Calculated properties

With r2SCAN0, we obtain for HoMnO$_{3}$ (P6$_{3}$cm) (remark: 4f levels left out) a calculated energy band gap of 3.79 eV. When it is measured, the optical gap is 1.35 eV (powder, absorption edge). Calculations on Al$_{3}$GaSb$_{2}$Bi$_{2}$ (Fmm2) (ε = -3% along [010], all other strain components zero) with CAM-B3LYP+SOC yield a calculated energy band gap of 2.55 eV.